Simulation summary

compound & symmetry & system & method & calculated energy band gap [eV] & observed \\
\hline
Sr4CeTh3P8 & R-3m & - & HSE06 & 0.95 & - \\
C$_{12}$H$_8$F$_2$N$_2$ & No. 14 & - & HSE06 & 3.10 & - \\
C6H16B2Cl4N2 & P-1 & +3% biaxial strain in the (001) plane & HSE06+D3 & 7.41 & - \\
BaBiAlSe$_4$ & No. 11 & - & r2SCAN+rVV10 & 1.67 & - \\
Zn$_2$FeAl$_3$O$_8$ & No. 166 & - & HSE06 & 3.73 & - \\
(001) Ru$_2$CoAl$_2$ surface & No. 139 & 7.0 Å thick film & LDA & 0.00 & - \\
Co$_3$CuAl$_2$ & No. 99 & under biaxial strain of -1.5% in the (001) plane & HSE06 & 0.00 & - \\
InAl$_3$N$_2$P$_2$ & No. 156 & - & HISS & 0.89 & - \\
BaTiAs2O8 & P-3 & +4.5% biaxial strain in the (0001) plane, other dimensions held & HSE06 & 4.35 & - \\
Cd$_4$OSe$_3$ & No. 215 & - & TASK & 1.14 & - \\
Sr2Si3Ge & Pmm2 & - & r2SCAN+D3(BJ) & 0.00 & - \\
Rh$_2$TeSeBr$_2$ & No. 8 & - & HSE06 & 1.57 & - \\
SrReO$_2$N & No. 51 & - & HSE06 & 0.00 & - \\
RbBaMnS$_4$ & No. 11 & - & HSE06 & 1.25 & - \\
InO & P41212 & - & HLE17 & 3.01 & - \\
Bi$_2$Rh$_2$O$_7$ & No. 227 & - & HSE06 & 0.00 & - \\
Li3Pd4Ge & I4/mmm & - & r2SCAN & 0.00 & - \\
Ba$_2$FeGe$_2$O$_7$ & No. 113 & - & r2SCAN+U & 1.89 & - \\
TlAg$_2$SbCl$_6$ & No. 148 & - & HSE06 & 3.20 & - \\
TlRbSn$_2$O$_3$ & No. 166 & - & BEEF-vdW & 1.02 & - \\
InGeAsS & No. 160 & - & HSE06 & 1.30 & - \\
CaC2 & I4/mmm & - & HSE06 & 2.61 & - \\
SnBr2 & P-3m1 & sheet, 1 layer & MS2 & 2.46 & bulk SnBr2 (Pnma): band gap 3.4 eV (powder, 300 K, diffuse reflectance) \\
vanadyl molybdate & No. 85 & - & vdW-DF-cx & 0.52 & optical gap 0.9 eV (direct allowed plot, lower of two edges, photoacoustic spectroscopy) \\
Nb$_2$W$_5$ & No. 166 & under biaxial strain of +2% in the (11$\bar{2}$0) plane & TPSS & 0.00 & - \\
CuCdPtO$_4$ & No. 74 & - & r2SCAN & 1.21 & - \\
Na$_4$HgI$_4$ & No. 87 & - & HSE06 & 4.58 & - \\
Bi14PdBr16 & P-1 & - & HSE06 & 1.55 & - \\
Rb$_2$Pt$_3$Se$_4$ & No. 69 & - & HSE06 & 1.86 & - \\
KC$_2$N$_2$I & No. 12 & -1% [010] uniaxial strain & HSE06 & 5.82 & - \\
cesium hexaiodostannate(IV) double perovskite & - & - & HSE06 & 0.77 & - \\
Na$_3$RuBr$_7$ & No. 8 & - & HSE06 & 1.57 & - \\